Computed values

We ran r2SCAN meta-GGA on GaFe$_{6}$Si (space group R$\bar{3}$m, No. 166) and found that its average volume per atom is 12 Å^3/atom. When C$_{5}$HF$_{4}$N (space group Pnma, No. 62) is calculated with HSE06 hybrid DFT, the theoretical direct band gap is 4.89 eV and the theoretical band gap including spin-orbit coupling is 4.89 eV. When the (10$\bar{1}$1) Co$_{3}$Ta surface (space group R$\bar{3}$m, No. 166) (terminated by a half-occupied layer of Co over 2 Co and Co) is calculated with r2SCAN meta-GGA, the site-projected magnetic moment of the outermost Co atoms is 1.83 Bohr magnetons. We ran r2SCAN+SOC on ZnBeTe$_{2}$ (space group Pmn2$_{1}$, No. 31) and found that its formation energy is -0.5 eV/atom. We ran r2SCAN meta-GGA on PtSi$_{2}$ (space group Fm$\bar{3}$m, No. 225) and found that its elastic constant C$_{11}$ is 189 GPa, its elastic constant C$_{12}$ is 158 GPa and its elastic constant C$_{44}$ is 28.4 GPa. When the (110) surface of VO2Cl (space group P4/n) is calculated with r2SCAN+rVV10, the surface energy σ is 0.2 J/m². We ran HSE06 hybrid DFT on the (001) Cu$_{8}$Pt$_{2}$Rh surface (space group C2/m, No. 12) (11.1 Å film) and found that its theoretical band gap is 0.0 eV. We ran r2SCAN+rVV10 shifted to the HSE06 gap on Pb$_{2}$BaTe$_{3}$ (space group Immm, No. 71) and found that its theoretical absorption edge offset above E$_{g}$ is 0.16 eV and its direct absorption edge (α = 10 μm⁻¹) is 2.06 eV. We ran r2SCAN meta-GGA on Mo$_{2}$AcCsO$_{8}$ (space group P$\bar{3}$m1, No. 164) and found that its energy above hull (E$_{hull}$) is 44 meV/atom, its cohesive energy is 5.78 eV/atom, its calculated density is 3.98 g/cm^3 and its heat of formation with spin-orbit effects included is -2.597 eV/atom. We ran r2SCAN meta-GGA on MnCaGe (space group P4/nmm, No. 129) (at 600 K) and found that its 3rd-order/2nd-order force ratio in percent for thermal displacements with classical statistics is 25, its percent 4-phonon contribution to τ⁻¹ of heat-carrying phonons is 16 and its wave-like tunneling share of κ$_{L}$ in percent is 4. When Y$_{2}$Se$_{3}$O$_{10}$ (space group C2/c, No. 15) is calculated with HSE06 hybrid DFT, the average volume per atom is 14 Å^3/atom. When hexagonal TaS$_{2}$(0001) on top of hexagonal V$_{2}$AlC(0001) is calculated with r2SCAN+rVV10, the work of separation (WoS) is 3.16 J/m², the shortest interatomic distance across the interface is 2.25 Å and the contact potential difference Φ(TaS$_{2}$) − Φ(V$_{2}$AlC) is 1.22 eV. We ran r2SCAN with HSE06 band edges on magnesium at the copper position in W$_{2}$CuYO$_{8}$ (space group P$\bar{1}$, No. 2) (remark: further charges may be stable) and found that its no. of unpaired electrons for defect charge +1 is 0.00 and its no. of unpaired electrons for defect charge 0 is 1. We ran r2SCAN meta-GGA on Ti3NbMn2 (space group P4/mmm) and found that its saturation magnetization is 0.12 T and its spin polarization at the Fermi level is -45 %. We ran r2SCAN+U+rVV10 on Cr$_{3}$In$_{2}$F$_{8}$ (space group P$\bar{1}$, No. 2) and found that its energy above hull (E$_{hull}$) is 148 meV/atom and its calculated density is 4.08 g/cm^3. When C$_{4}$H$_{5}$F$_{3}$O$_{3}$ (space group P$\bar{1}$, No. 2) (at 1.5 GPa) is calculated with HSE06+BSE, the binding energy of the lowest zero-momentum exciton is 4.023 eV and the refractive index at λ = 589 nm from the Bethe–Salpeter equation is 1.589. When MgMn$_{2}$P$_{2}$O$_{8}$ (space group P1, No. 1) is calculated with r2SCAN+U, the n(Mn 3d) per atom summed over filled states is 5.2, the band center ε_3d − E$_{VBM}$ of occupied Mn states is -2.21 eV, the n(P 3p) per atom summed over filled states is 1.0, the band center ε_3p − E$_{VBM}$ of occupied P states is -6.07 eV, the n(O 2p) per atom summed over filled states is 5.1 and the band center ε_2p − E$_{VBM}$ of occupied O states is -3.84 eV. We ran r2SCAN+rVV10 on MnLaCsS$_{3}$ (space group Cmcm, No. 63) and found that its V$_{zz}$ at the Cs nucleus is 3.83 ×10²¹ V/m², its electric field gradient asymmetry η at the cesium nucleus is 0.67, its modulus of the cesium nuclear quadrupole coupling e²Qq/h is 0.317 MHz, its max. NQR freq. (Cs) is 0.065 MHz, its V$_{zz}$ at the La nucleus is 9.27 ×10²¹ V/m² and its electric field gradient asymmetry η at the lanthanum nucleus is 0.22. When Mn$_{2}$Er (space group Cmcm, No. 63) is calculated with r2SCAN meta-GGA, the highest spin magnetic moment μ$_{spin}$ in any atom-centred sphere with 4f moments left out is 3.83 Bohr magnetons. We ran HSE06 hybrid DFT on Al on C's site next to B on C's site in C (space group Fd-3m) (remark: shallow levels aren't counted) and found that its highest stable charge state is 1 e and its q$_{min}$ (most negative stable charge) is -2 e. When CaRbSbBr$_{6}$ (space group P312, No. 149) is calculated with r2SCAN+rVV10, the V$_{zz}$ at the Rb nucleus is -0.38 ×10²¹ V/m², the electric field gradient asymmetry η at the rubidium nucleus is 0.00, the modulus of the rubidium nuclear quadrupole coupling e²Qq/h is 1.21 MHz, the max. NQR freq. (Rb) is 0.606 MHz, the V$_{zz}$ at the Ca nucleus is 0.176 ×10²¹ V/m² and the electric field gradient asymmetry η at the calcium nucleus is 0.00. When monoclinic HfO$_{2}$ (space group P2$_{1}$/c, No. 14) (-0.75% biaxial strain in the (001) plane) is calculated with HSE06@PBE, the theoretical lowest direct band-gap energy E$_{dir}$ is 5.971 eV. Experimentally, unstrained HfO2 (monoclinic, P21/c) has a smallest direct gap of 5.61 eV (powder, 300 K, diffuse reflectance). When Pd$_{5}$Ni$_{2}$Te (space group C2/m, No. 12) (double counting: following, bands: pbesol, kelvin: 600) is calculated with PBEsol+DMFT at 600 K, paramagnetic, the DMFT spectral gap in the paramagnetic state is 0.0 eV, the m*/m$_{band}$ (DMFT) is 5.60, the DMFT Sommerfeld coefficient per mole of formula units is 124.4 mJ/(mol K²), the largest screened local moment along one axis from paramagnetic DMFT is 0.81 Bohr magnetons and the largest DMFT instantaneous local moment m$_{inst}$ along the spin quantisation axis is 1.09 Bohr magnetons. When SnAuPr (space group P6$_{3}$mc, No. 186) is calculated with r2SCAN with spin–orbit coupling (remark: The undoped crystal's own electrons and holes change the coefficient by 10 μV/K or more up to 10²⁰ per cm³ at 300 K, up to 10²⁰ at 600 K and up to 10²⁰ at 900 K, and the second set's often at heavier doping and lower temperature too. Those values, of which some even have their sign reversed, hang on the overlap, and on giving electrons and holes the same relaxation time. r2SCAN can close a real gap. In the DFT code and without spin-orbit coupling, HSE06 gives these bands no gap), the ratio of a-axis electrical conductivity to relaxation time at room temperature without doping is 50 ×10¹⁸ per Ω m s, the ratio of a-axis electrical conductivity to relaxation time at 600 K without doping is 55 ×10¹⁸ per Ω m s, the ratio of a-axis electrical conductivity to relaxation time at 900 K without doping is 59 ×10¹⁸ per Ω m s, the undoped conductivity σ along lattice vector c divided by scattering time τ at room temperature is 18 ×10¹⁸ per Ω m s, the undoped conductivity σ along lattice vector c divided by scattering time τ at 600 K is 21 ×10¹⁸ per Ω m s and the undoped conductivity σ along lattice vector c divided by scattering time τ at 900 K is 25 ×10¹⁸ per Ω m s. When MnBaO$_{3}$ (space group Pnma, No. 62) (temperature: 300) is calculated with Boltzmann equation in r2SCAN (remark: without scattering by spins), the κ$_{l}$,avg (300 K, phonon BTE, r2SCAN) is 11.85 W/(m K), the r2SCAN phonon thermal conductivity κ$_{ph}$ in the direction of poorest heat conduction at room temperature is 2.33 W/(m K) and the ratio of the largest to the smallest principal lattice thermal conductivity at room temperature calculated with r2SCAN is 13.2. We ran r2SCAN meta-GGA on CoFeZr$_{2}$ (space group Fm$\bar{3}$m, No. 225) (remark: metallic, and in good metals electrons carry most of the heat) and found that its B/G is 2.04, its longitudinal sound velocity is 5.39 km/s, its transverse sound velocity is 2.94 km/s, its average sound velocity is 3.27 km/s, its Θ$_{D}$ is 384 K and its glass limit of κ$_{lat}$ is 0.97 W/(m K). When a film of hexagonal MnAs(10$\bar{1}$0) on hexagonal BN(0001) is calculated with r2SCAN+rVV10 with HSE06 band edges (remark: this method failed a lab check: a barrier's change between two metals on one substrate), the electron Schottky barrier is 3.68 eV and the hole Schottky barrier is 1.84 eV. When CaYAl3O7 (space group Cmm2) is calculated with r2SCAN meta-GGA (remark: signs depend on the cell's orientation), the r51 (ionic) is 0.40 pm/V, the r33 (ionic) is 0.39 pm/V, the r42 (ionic) is -0.27 pm/V, the r13 (ionic) is 0.20 pm/V and the r23 (ionic) is 0.21 pm/V. When La4RhPtTe2 (space group P2/m) is calculated with r2SCAN+rVV10, the n(La 5d) per atom summed over filled states is 2.0, the occupied La 5d band center relative to the Fermi level is -2.56 eV, the n(La 4f) per atom summed over filled states is 0.2, the occupied La 4f band center relative to the Fermi level is -2.24 eV, the n(Rh 4d) per atom summed over filled states is 8.4 and the occupied Rh 4d band center relative to the Fermi level is -2.39 eV. We ran HSE06 hybrid DFT on C$_{18}$H$_{28}$N$_{2}$O$_{9}$ (space group C2, No. 5) and found that its theoretical band gap is 5.4 eV. When GaAgRuLa$_{2}$ (space group P2$_{1}$/m, No. 11) is calculated with r2SCAN meta-GGA, the d$_{NN}$(Ru–Ga) is 2.48 Å, the d$_{NN}$(Ag–Ga) is 2.65 Å and the d$_{NN}$(La–Ru) is 2.80 Å. When ZnTi$_{3}$O (space group Cmcm, No. 63) is calculated with r2SCAN meta-GGA, the plasma frequency ω$_{p}$ is 3.35 eV, the rms electron group velocity at E$_{F}$ is 3.08 ×10⁵ m/s, the ρ$_{0}$ × λ is 13.8 ×10⁻¹⁶ Ω m², the ω$_{p}$,min is 2.01 eV, the max. plasma freq. is 4.79 eV and the figure of merit ρλ along the optimal transport axis is 7.04 ×10⁻¹⁶ Ω m².